formula & symmetry & system & functional & remark & result & measured \\
\hline
hexagonal Y2PdSi3 (yttrium palladium silicide) & P6/mmm, hexagonal & - & GGA-PBE & - & volume 19.6 Å³/atom & - \\
trigonal CdAs2O6 & P-31m, trigonal & - & GGA-PBEsol & doubtful & lattice thermal conductivity along the c axis at 300 K 5.609 W/(m K); mean lattice thermal conductivity at 300 K with a single isotope of each element 10.65 W/(m K) & - \\
trigonal AlBN2 & P3m1, trigonal & (10-10) biaxial strain, ε = +1.2% & GGA-PBE & - & computed band gap 4.06 eV & - \\
tetragonal BaZnAsP & P4/nmm, tetragonal & - & r2SCAN+rVV10 & - & formation energy -0.84 eV/atom & - \\
FeMo(SO4)3 & R3 & - & r²SCAN & - & net magnetic moment 0.12 μB/atom & - \\
tetragonal K4Na2O (potassium sodium oxide) & I4/mmm, tetragonal & - & rev-vdW-DF2 & - & volume 42.8 Å³/atom & - \\
orthorhombic ZrOsSi (zirconium osmium silicide) & Pnma, orthorhombic & - & GGA-PBE & - & formation energy -0.83 eV/atom & - \\
LiVO3 & R-3 & - & the learned potential PET-OMATPES, at its own relaxed structure and not DFT's & - & volume in a learned potential, at its own relaxed structure 14.38 Å³ per atom; formation energy in a learned potential, at its own relaxed structures -2.445 eV per atom; energy above rivals in a learned potential, at its own relaxed structures 38 meV per atom & - \\
Sr2CeIrO6 & P21/c & - & GGA-PBE & - & net magnetic moment 0.10 μB/atom & - \\
orthorhombic LuNiGe2 (lutetium nickel germanide) & Immm, orthorhombic & - & GGA-PBE & - & net magnetic moment 0.00 μB/atom & - \\
Sn in Al40Ga6In2N48 & - & - & r2SCAN (Freysoldt) & - & (+/−) depth 0.301 eV; correlation energy U -0.196 eV; optical ionisation energy 1.49 eV & - \\
AlB2-type ScB2 & - & - & r²SCAN & - & formation energy -0.90 eV/atom & formation enthalpy -307 kJ/mol (298 K, solute-solvent drop calorimetry) \\